DFT results

1. Y$_8$AsP$_3$Se$_4$ (R$\bar{3}$m, No. 166): r²SCAN L* 47, CIELAB a* (+ red, − green) -9, colour coordinate b* -16, CIELAB chroma C* 19
2. argyrodite Ag$_7$PS$_6$: r²SCAN frequency ω of the strongest infrared-active mode 505 cm⁻¹, integrated intensity of the strongest infrared absorption band 1131 km/mol, IR intensity summed over all modes 2806 km/mol, maximum polar-mode LO frequency ω$_{LO}$ 527 cm⁻¹
3. LaGa$_5$ (I4/mmm, No. 139): r²SCAN average net Bader charge per La atom 1.40 e, average net Bader charge per Ga atom -0.28 e
4. BaMg2Sb2 (P-3m1), at 600 K: r²SCAN+rVV10 cubic anharmonic force as a percentage of the harmonic force at classical thermal displacements 28, percentage contribution of four-phonon processes to the scattering of heat-carrying phonons 20, percentage of κ$_{lat}$ carried by phonon coherences 2
5. Sc3MoN4 (I-43m): r²SCAN density 5.47 g/cm^3, energy relative to competing phases -35 meV atom⁻¹, E$_{coh}$ 6.41 eV per atom
6. Tm$_3$PbC (Pm$\bar{3}$m, No. 221), neutral Vac$_\text{Tm}$ center, Tm-rich conditions: r²SCAN unrelaxed E$_{form}$ 2.40 eV
7. NbSn$_2$S$_6$, Sb$_\text{Sn}$ center in a sheet, substitution level 1/8: r²SCAN+D3(BJ) DOS near E$_F$ (about ±0.4 eV) 0.194 states/eV per atom
8. cotunnite hafnium oxide, F$_\text{O}$ center, Wyckoff position 4c at (0.48, 0.25, 0.84): r²SCAN with HSE06 band edges (remark: further charges may be stable) E(+/0) - E$_{VBM}$ 4.96 eV, donor ionization energy (+/0) 0.02 eV
9. marcasite-type ruthenium dinitride: r²SCAN compression modulus 311 GPa; vs lab value: bulk modulus = 330 GPa (equation of state)
10. P6$_3$/mmc MoS$_2$(0001) deposited on P6$_3$/mmc SrIn$_2$P$_2$(0001): r²SCAN+rVV10 with HSE06 band edges valence-band edge of MoS$_2$ above that of SrIn$_2$P$_2$ -0.37 eV, conduction-band edge of MoS$_2$ above that of SrIn$_2$P$_2$ 0.08 eV
11. C26H32N4O8Zn (P-1): r²SCAN+rVV10 conduction-band effective mass at 19° from [110] 1.9 m_0, conduction-band effective mass at 15° from [1$\bar{1}$0] 6.3 m_0
12. vanadium dioxide (VO$_2$) (Pca2$_1$, No. 29): r²SCAN+U average net Bader charge per V atom 2.22 e, average net Bader charge per O atom -1.11 e
13. tin sesquiselenide (Sn$_2$Se$_3$) (R$\bar{3}$m, No. 166): HSE DOS near E$_F$ (about ±0.2 eV) 0.281 states/eV per atom
14. Sc$_3$NiPd$_2$Sn$_3$ (P$\bar{6}$2m, No. 189): r²SCAN free-carrier plasma energy without interband screening 3.07 eV, minimum unscreened plasma energy over polarizations 1.35 eV, position of the lowest plasmon resonance 13.92 eV, fraction of incident sunlight absorbed by an opaque specimen 45 %, T$_{vis}$ of a 10 nm film 21 %, width of the hyperbolic region 0.19 eV
15. NpH$_3$CPO$_5$ (P$\bar{1}$, No. 2): r²SCAN+rVV10 bulk-to-shear modulus ratio 1.67, longitudinal wave speed c$_L$ 3.40 km/s, transverse elastic wave velocity v$_t$ 1.96 km/s, mean sound velocity v$_m$ 2.18 km/s, characteristic Debye temperature Θ 276 K, theoretical minimum κ$_L$ 0.74 W/m·K
16. ScPtAl$_2$ (Cmcm, No. 63): r²SCAN single-crystal elastic constant C44 72.5 GPa, single-crystal elastic constant C55 101 GPa, single-crystal elastic constant C66 54.3 GPa